| compound | space group | system | method | remark | result | expt. |
|---|---|---|---|---|---|---|
| KZnP | P63/mmc | on the lattice of RbZnP | SCAN | - | theoretical minimum vertical band gap 0.882 eV | - |
| Ca$_2$SnO$_4$ | No. 55 | - | HISS | - | theoretical minimum vertical band gap 5.679 eV | band gap = 5.05 eV |
| CdGeP$_2$ chalcopyrite | - | +1% biaxial strain parallel to (001), zero out-of-plane strain | HSE | - | theoretical minimum vertical band gap 1.516 eV; E(ε) − E(0) 2.309 meV atom⁻¹; mean in-plane normal stress in the tension-positive convention 1.609 GPa | unstrained CdGeP2 (chalcopyrite, I-42d): band gap = 1.72 eV |
| In2IBr | P-1 | - | HSE06+D3(BJ) | doubtful: it relaxed to a cell whose proportions differ from the given one's by over 8% | theoretical minimum vertical band gap 0.231 eV; orientationally averaged effective hole mass (harmonic average) 0.036 mₑ | - |
| VSe$_2$H | - | atomically thin sheet, 2L, θ = 180°, Se atop Se | rVV10 | - | theoretical minimum vertical band gap 1.620 eV | - |
| HfSiGe$_2$O$_8$ | No. 12 | - | HSE | - | theoretical minimum vertical band gap 4.368 eV | - |
| delafossite LaCuO$_2$ | No. 166 | uniaxially strained by +2% along [11$\bar{2}$0] | HSE | - | theoretical minimum vertical band gap 3.925 eV; E(ε) − E(0) 2.772 meV atom⁻¹; uniaxial stress (+ tensile, − compressive) 2.446 GPa | - |
| scheelite HfGeO$_4$ | - | +2.4% biaxial strain parallel to (110), zero out-of-plane strain | HSE | - | theoretical minimum vertical band gap 5.885 eV; median photon energy of the optical transitions 11.02 eV | - |
| CsAcF$_4$ | No. 123 | uniaxial ε_[001] = +3%, ε$_⊥$ = 0 | HSEsol | - | theoretical minimum vertical band gap 8.009 eV | - |
| SnHgSeTe | No. 186 | - | HSE | - | theoretical minimum vertical band gap 0.781 eV | - |
| Se | No. 63 | - | HSE06+D3 | - | theoretical minimum vertical band gap 1.633 eV; median photon energy of the optical transitions 3.509 eV | Se (P3221): smallest direct gap = 1.95 eV (at an unstated temperature) |
| antiperovskite Ca$_3$SnO | - | +1.5% biaxial strain parallel to (110), zero out-of-plane strain | r²SCAN | - | theoretical minimum vertical band gap 0.152 eV | - |
| BiSb$_3$STe$_5$ | No. 6 | uniaxial ε_[001] = +2.4%, ε$_⊥$ = 0 | HSE06+D3(BJ) | - | theoretical minimum vertical band gap 0.656 eV | - |
| Ba$_3$BSbO$_3$ | No. 194 | - | r2SCAN0+SOC | - | theoretical minimum vertical band gap 3.176 eV | - |
| Al$_6$As$_5$Sb | No. 21 | under 3 GPa | r²SCAN | - | theoretical minimum vertical band gap 1.512 eV | - |
| C$_5$H$_4$N$_2$O$_3$S$_2$ | No. 2 | under 2 GPa | r2SCAN+D3(BJ) | - | theoretical minimum vertical band gap 2.405 eV | - |